Calculated properties

DFT (PBEsol) gives coesite (SiO2) [C2/c] (-1.2% biaxial strain in the (100) plane) (remark: without LO-TO splitting) a highest Γ-point phonon frequency of 1219 cm^-1. Experimentally, unstrained SiO2 (rutile (stishovite), P42/mnm) has a highest zone-centre phonon of 967 cm⁻¹ (Raman scattering).
r2SCAN meta-GGA gives Ga2 In1 N3 [P61, No. 169] a calculated Kane energy E_P of the lowest direct interband transition of 9.42 eV and a calculated optical absorption edge minus bandgap of 0.03 eV.